Simulation summary

r²SCAN, with independent particles predicts that Al₄CuSiW₂ in P4̄m2 has an imaginary refractive index k of the film at 365 nm of 2.58 and a film n at 365 nm of 4.07.
DFT (r2SCAN) predicts that Au₉BaSr₂ in R3̄m has a V_zz at the Ba nucleus of 12.7 ×10²¹ V/m², an EFG asymmetry parameter η at the Ba site of 0.00, a magnitude of the Ba quadrupole coupling constant of 72.4 MHz, a highest NQR transition frequency for Ba of 36.2 MHz, a V_zz at the Sr nucleus of -0.38 ×10²¹ V/m² and an EFG asymmetry parameter η at the Sr site of 0.00.
r²SCAN+U+rVV10 shifted to the HSE06 gap predicts that Cl₈Co₂KRh in R3̄ has a n(0) of 1.98, a high-frequency dielectric constant of 3.91, a real refractive index (589 nm) of 2.08, a long-wavelength Δn of 0.003, a Δn(589 nm) of 0.005 and an Abbe number of 11.
DFT (r2SCAN) predicts that HfPd₆Y in P4/mmm has a density of electronic states at ε_F of 0.20 per eV per atom.
DFT (r2SCAN) predicts that InSr₄Zn in P4/mmm (uniaxial [001] strain of +2.4%) has a mean atomic volume of 39.5 Å³/atom.
DFT (r2SCAN) predicts that CaO₆SnTe in P3̄1c has an effective mass of electrons in the (001) plane of 0.40 m0 and an electron effective mass along the c axis of 0.56 m0.
SOGGA predicts that Ba₂MgSe₆SrZn₂ in C2/m has a formation enthalpy of -1.42 eV per atom.
DFT (r2SCAN) predicts that GaLaPt in P6̄m2 has a ρλ figure of merit along the worst transport axis of 14.4 ×10⁻¹⁶ Ω m².
PET-OMAD-S (machine-learned potential) predicts that AlAs₂B₄P₃ in R3m (at p = 6 GPa) has a softest optical mode frequency at q = 0 (negative if unstable) of 78.44 cm-1.
DFT (r2SCAN) gives β-Ba₂O₄Ti a dE_g/dT due to thermal expansion at room temperature of -0.14 meV/K, a zero-point lattice expansion (ZPLE) contribution to the band gap ZPR of -17 meV and a thermal expansion contribution to the band gap renormalization at room temperature (including zero-point expansion) of -44 meV.
DFT (r2SCAN) predicts that B₄IrRh₄Y₂ in Fmmm has an interband contribution to ε_2 at 3 eV of 11 and an interband contribution to ε_2 at 5 eV of 8.4.
r²SCAN+rVV10 predicts that Br₅HK₂Sn in Cmc2₁ has a mean atomic volume of 29.9 Å³/atom.
HSE06+BSE gives rock-salt FNa (+1.5% equibiaxial strain in (111)) an E_b (lowest direct exciton) of 1.821 eV, a lowest optically allowed excitonic transition energy of 6.658 eV and a n_BSE(589 nm) of 1.417. Experiment gives unstrained FNa (Fm-3m) an exciton binding energy of 0.8 eV and a refractive index of 1.327 (298 K).
DFT (r2SCAN) predicts that Ba₃Ga₄Ir₂ in C2/m has a ρλ figure of merit along the worst transport axis of 39.4 ×10⁻¹⁶ Ω m².
DFT (r2SCAN) predicts that Ag₃BaLa₂ in P4/mmm has a d_NN(La–Ag) of 3.21 Å and a d_NN(Ba–Ag) of 3.61 Å.
PBEsol+D3 gives AgInO₈S₂ in C2/m (remark: doubtful) an orientationally averaged effective hole mass (harmonic average) of 4.099 m0.
DFT (r2SCAN) gives CoGa₈Mg₂ in P4/mmm a V_zz at the Mg nucleus of 0.31 ×10²¹ V/m², an EFG asymmetry parameter η at the Mg site of 0.00, a magnitude of the Mg quadrupole coupling constant of 1.51 MHz and a highest NQR transition frequency for Mg of 0.453 MHz.
r²SCAN+U gives O₆V₅ in P1̄ a formation enthalpy of -2.31 eV per atom.
r²SCAN+U predicts that Cs₃F₉Mn₂Sr in P3̄m1 has a distance to the convex hull of 11 meV per atom and a mass density of 4.78 g/cm3.
DFT (r2SCAN) predicts that GaIr₂Zr₂ in C2/c has a plasma frequency of 3.24 eV, a root mean square (RMS) electron velocity on the Fermi surface of 3.20 ×10⁵ m/s, an electrical resistivity times electron MFP of 16.3 ×10⁻¹⁶ Ω m², a smallest principal plasma frequency of 2.44 eV, a maximum plasma frequency of 4.07 eV and a ρ_0λ along the best axis of 11.2 ×10⁻¹⁶ Ω m².
DFT (r2SCAN) predicts that TiP-type AsHf in P6₃/mmc has an interband contribution to ε_2 at 3 eV of 9.0 and an interband contribution to ε_2 at 5 eV of 11.
rMS-RPBEl predicts that Ag₅Pd₅Sn₂ in Pmma ((2,2) superlattice) has a reflectance at 589 nm of 61.42 %, a real refractive index (589 nm) of 2.055, a 589 nm extinction coefficient of 3.460, a real refractive index (193 nm) of 1.245 and a 193 nm extinction coefficient of 1.598.
DFT (r2SCAN) gives Zr3Zn2Al3 in Cmcm an elastic constant C44 of 67.8 GPa, an elastic constant C55 of 110 GPa and an elastic constant C66 of 87.2 GPa.
r²SCAN+rVV10+SOC predicts that a neutral Ga vacancy in BaGaGeH in P3m1 (36-atom cell, chemical potentials of the pure elements) (remark: doubtful: it includes the strain energy of another functional's geometry) has a formation energy E_f of 3.17 eV.
r²SCAN+rVV10 predicts that LiNbO3-type ZnSnO3 in R3c has a mean atomic volume of 11.2 Å³/atom.
DFT (r2SCAN) gives In₂S₇Sn₃ in P2₁/m a hole effective mass at 8° from [101] of 0.64 m0, a hole effective mass along b of 0.78 m0 and a hole effective mass at 16° from [101̄] of 3.1 m0.
DFT (r2SCAN) gives Sc₃Si₃Zn₂ in Cmcm a plasma frequency of 2.78 eV, a root mean square (RMS) electron velocity on the Fermi surface of 3.28 ×10⁵ m/s, an electrical resistivity times electron MFP of 22.6 ×10⁻¹⁶ Ω m², a smallest principal plasma frequency of 2.64 eV, a maximum plasma frequency of 3.03 eV and a ρ_0λ along the best axis of 19.0 ×10⁻¹⁶ Ω m².
hybrid DFT (HSE06) predicts that the Ag₂Se₂SnTe(110) surface in Cmc2₁ (terminated by half a plane of Se over Ag, from the bulk band edges) has a surface electron affinity of 4.95 eV.
r²SCAN+D3 predicts that Ca₂Ge in Pnma has a mean atomic volume of 27.1 Å³/atom. In experiments on Ca2Ge (P63mc), the volume is 31.39 Å³/atom (diffraction).
vdW-DF3-opt2 gives PdSe in R3̄m a mean atomic volume of 19.4 Å³/atom. Measurements on PdSe (P42/mbc) find a volume of 19.50 Å³/atom (153 K, diffraction).
DFT (r2SCAN) predicts that Mg₃PdRh₂ in P4/mmm has a CIE 1976 lightness of 82, a CIELAB a* of -1, a b* (CIELAB color) of 7 and a CIELAB chroma of 7.
DFT (r2SCAN) gives MnCo8 in I4/mmm a mean atomic volume of 11.1 Å³/atom.